Calculated properties

Crystal & Symmetry & System & Functional & Remark & Result & experiment \\
\hline
Li1 O12 Pu3 Rb4 & I4/m & - & r2SCAN+U & - & V$_{zz}$(Rb) 2.39 ×10²¹ V/m²; Rb-site field-gradient asymmetry parameter 0.43; Rb NQCC (absolute value) 7.71 MHz; highest zero-field quadrupole resonance frequency of the Rb nuclei 3.97 MHz; V$_{zz}$(Li) -0.026 ×10²¹ V/m²; Li-site field-gradient asymmetry parameter 0.00 & - \\
Cu1 Mg3 Pd4 & R$\bar{3}$m & - & r2SCAN meta-GGA & - & electron occupation of the 4d subshell per palladium atom 9.6; normalized first moment of the occupied Pd 4d projected density of states about E$_F$ -3.29 eV; electron occupation of the 3d subshell per copper atom 9.8; normalized first moment of the occupied Cu 3d projected density of states about E$_F$ -2.37 eV & - \\
H6 K2 Mg1 Zn1 & Fm$\bar{3}$m & - & HSE06 hybrid DFT & - & highest zone-center phonon frequency of the computed cell 1384 cm-1 & - \\
P4/mmm NbIr (100) grown on Fm$\bar{3}$m copper (111), coincidence cell 2 & - & - & r2SCAN+rVV10 & - & work of separation (WoS) 3.88 J m⁻²; minimum atom–atom distance between film and substrate 2.42 Å; contact potential across the interface -0.356 eV & - \\
Li2O2 & C2/m & - & HSE06 hybrid DFT & - & calculated E$_g$ (direct) 5.12 eV; calculated band gap with SOC 4.90 eV & Li2O2 (P63/mmc): optical gap 3.0 eV (powder, 295 K, UV/Vis diffuse reflectance) \\
rock-salt AlN & - & at a pressure of 15 GPa & PBEsol on HSE06 bands+SOC & - & directionally averaged electron mobility at 300 K 529.5 cm²/Vs; p-type carrier mobility at 300 K (orientational average) 89.90 cm²/Vs & AlN (P63mc) at ambient pressure: electron mobility 426 cm²/(V s); AlN (wurtzite, P63mc) at ambient pressure: hole mobility 14 cm²/(V s) (highest value) \\
phenacite-type Ge$_3$N$_4$(0001) & - & Ge$_3$N$_4$-terminated, with Ge$_3$N$_4$ beneath, from the bulk band edges & HSE06 hybrid DFT & - & E$_{vac}$ − E$_{CBM}$ 3.14 eV & - \\
Cd1 F4 Tl2 & I4/mmm & using the Tl$_2$ZnF$_4$ cell parameters & DFT (PBEsol) & - & softest optical mode frequency at q = 0 (negative if unstable) -92.27 cm-1; ε$_∞$ (isotropic average) 3.808; zero-frequency electronic refractive index (directional average) 1.951; signed birefringence (n$_ε$ − n$_ω$) 0.014 & - \\
IrSbP & P21/c & O on P's site & HSE06 hybrid DFT & further charges may be stable & (+1/-1) charge transition level above the VBM 0.58 eV; (+1/-1) charge transition level below the CBM 0.88 eV & - \\
thortveitite (Sc$_2$Si$_2$O$_7$) & C2/m & -3% (100) biaxial strain & r2SCAN meta-GGA & - & strain-induced change in total energy 17.18 meV/atom; mean in-plane normal stress in the tension-positive convention -8.046 GPa & - \\
CsMg4Pb2 & R-3m & - & r2SCAN meta-GGA & - & electron occupation of the 5p subshell per cesium atom 6.0; normalized first moment of the occupied Cs 5p projected density of states about E$_F$ -10.16 eV; electron occupation of the 6s subshell per lead atom 1.8; normalized first moment of the occupied Pb 6s projected density of states about E$_F$ -8.80 eV; electron occupation of the 6p subshell per lead atom 4.1; normalized first moment of the occupied Pb 6p projected density of states about E$_F$ -2.09 eV & - \\
Bi1 Lu3 Mo2 O12 & P$\bar{1}$ & - & r2SCAN+U & - & total magnetic moment per atom 0.00 μ_B/atom & - \\